rhombohedral ZnTe (R3m) was studied in optB88-vdW, where its elastic stiffness constant C13 equals 32.33 GPa, its elastic stiffness constant C33 equals 97.48 GPa, its elastic stiffness constant C44 equals 19.35 GPa, its VRH Poisson's ratio equals 0.321, its polycrystalline longitudinal sound velocity equals 3.859 km/s and its polycrystalline shear wave velocity equals 1.980 km/s. Measurements on ZnTe (F-43m) find a Poisson's ratio of 0.3 (isotropic average of measured elastic constants) and a longitudinal speed of sound of 3.8 km/s (298 K).
Within DFT-PBEsol, tetragonal MnNi6Cu (P4/mmm) is found to have an elastic stiffness constant C13 of 159.7 GPa, an elastic stiffness constant C33 of 277.9 GPa, an elastic stiffness constant C44 of 141.1 GPa, a maximum site-projected spin moment of 2.941 μB, a VRH Poisson's ratio of 0.289 and a polycrystalline longitudinal sound velocity of 6.026 km/s.
Within DFT-r2SCAN, Yb2O2Se (P-3m1) (at 3 GPa) is found to have an elastic stiffness constant C13 of 90.99 GPa, an elastic stiffness constant C33 of 249.0 GPa, an elastic stiffness constant C44 of 93.60 GPa, a VRH Poisson's ratio of 0.268, a polycrystalline longitudinal sound velocity of 5.106 km/s and a polycrystalline shear wave velocity of 2.873 km/s.
Within DFT-r2SCAN, tetragonal HfGeO4 (I-4m2) is found to have an elastic stiffness constant C13 of 146.9 GPa, an elastic stiffness constant C33 of 276.1 GPa, an elastic stiffness constant C44 of 49.92 GPa, a VRH Poisson's ratio of 0.351, a polycrystalline longitudinal sound velocity of 6.282 km/s and a polycrystalline shear wave velocity of 3.010 km/s.
RbLiHgTe2 (I-4m2) was studied in AM05, where its elastic stiffness constant C13 equals 12.84 GPa, its elastic stiffness constant C33 equals 34.31 GPa, its elastic stiffness constant C44 equals 8.22 GPa, its VRH Poisson's ratio equals 0.290, its polycrystalline longitudinal sound velocity equals 2.514 km/s and its polycrystalline shear wave velocity equals 1.367 km/s.
tetragonal ordered Hf0.5Zr0.5Au (P4mm) was studied in DFT-HSE06, where its elastic stiffness constant C13 equals 112.8 GPa, its elastic stiffness constant C33 equals 212.1 GPa, its elastic stiffness constant C44 equals 85.58 GPa, its VRH Poisson's ratio equals 0.295, its polycrystalline longitudinal sound velocity equals 4.094 km/s and its polycrystalline shear wave velocity equals 2.206 km/s.
RbK3Se2 (P-4m2) was studied in DFT-PBEsol, where its elastic stiffness constant C13 equals 10.48 GPa, its elastic stiffness constant C33 equals 29.52 GPa, its elastic stiffness constant C44 equals 7.09 GPa, its VRH Poisson's ratio equals 0.294, its polycrystalline longitudinal sound velocity equals 3.250 km/s and its polycrystalline shear wave velocity equals 1.755 km/s.
trigonal Ba2Zn2O2SeTe (P3m1) was studied in DFT-PBEsol, where its elastic stiffness constant C13 equals 30.22 GPa, its elastic stiffness constant C33 equals 71.73 GPa, its elastic stiffness constant C44 equals 24.18 GPa, its VRH Poisson's ratio equals 0.299, its polycrystalline longitudinal sound velocity equals 3.846 km/s and its polycrystalline shear wave velocity equals 2.059 km/s.
Mg2PtPd (I4/mmm) was studied in DFT-PBEsol, where its elastic stiffness constant C13 equals 108.2 GPa, its elastic stiffness constant C33 equals 138.3 GPa, its elastic stiffness constant C44 equals 79.76 GPa, its ħω_p (directional average) equals 6.771 eV, its basal-plane Drude plasma energy ħω_p equals 6.177 eV and its Drude ħω_p (c-axis component) equals 7.824 eV.
tetragonal CuCd2GaS4 (I-4) was studied in DFT-PBEsol, where its elastic stiffness constant C13 equals 62.64 GPa, its elastic stiffness constant C33 equals 88.99 GPa, its elastic stiffness constant C44 equals 36.08 GPa, its VRH Poisson's ratio equals 0.345, its polycrystalline longitudinal sound velocity equals 4.735 km/s and its polycrystalline shear wave velocity equals 2.304 km/s.
rhombohedral CaPb2 (R-3m) was studied in DFT-PBEsol, where its elastic stiffness constant C13 equals 23.12 GPa, its elastic stiffness constant C33 equals 56.68 GPa, its elastic stiffness constant C44 equals 24.79 GPa, its VRH Poisson's ratio equals 0.266, its polycrystalline longitudinal sound velocity equals 2.747 km/s and its polycrystalline shear wave velocity equals 1.550 km/s.
Within DFT-PBEsol, hexagonal RbBeP (P6_3/mmc) is found to have an elastic stiffness constant C13 of 8.57 GPa, an elastic stiffness constant C33 of 86.46 GPa, an elastic stiffness constant C44 of 21.44 GPa, a VRH Poisson's ratio of 0.201, a polycrystalline longitudinal sound velocity of 5.401 km/s and a polycrystalline shear wave velocity of 3.305 km/s.
Within DFT-PBEsol, tetragonal GdCoAl5 (P4/mmm) is found to have an elastic stiffness constant C13 of 43.89 GPa, an elastic stiffness constant C33 of 211.3 GPa, an elastic stiffness constant C44 of 70.23 GPa, a maximum site-projected spin moment of 7.001 μB, a VRH Poisson's ratio of 0.197 and a polycrystalline longitudinal sound velocity of 6.336 km/s.
Within DFT-HSE06, tetragonal TiTaCoAl5 (P4/mmm) (remark: not the ground state) is found to have an elastic stiffness constant C13 of 67.36 GPa, an elastic stiffness constant C33 of 228.4 GPa, an elastic stiffness constant C44 of 101.0 GPa, a maximum site-projected spin moment of 2.415 μB, a VRH Poisson's ratio of 0.218 and a polycrystalline longitudinal sound velocity of 6.542 km/s.
hexagonal HfCoP (P-6m2) was studied in DFT-HSE06, where its elastic stiffness constant C13 equals 132.1 GPa, its elastic stiffness constant C33 equals 252.7 GPa, its elastic stiffness constant C44 equals 104.2 GPa, its VRH Poisson's ratio equals 0.308, its polycrystalline longitudinal sound velocity equals 5.573 km/s and its polycrystalline shear wave velocity equals 2.934 km/s.
tetragonal CoPtCu3Al3 (P4mm) (lattice parameters set to CoPtNi3Al3 values) was studied in DFT-r2SCAN, where its elastic stiffness constant C13 equals 202.0 GPa, its elastic stiffness constant C33 equals 233.0 GPa, its elastic stiffness constant C44 equals 150.4 GPa, its maximum site-projected spin moment equals 0.764 μB, its VRH Poisson's ratio equals 0.338 and its polycrystalline longitudinal sound velocity equals 5.890 km/s.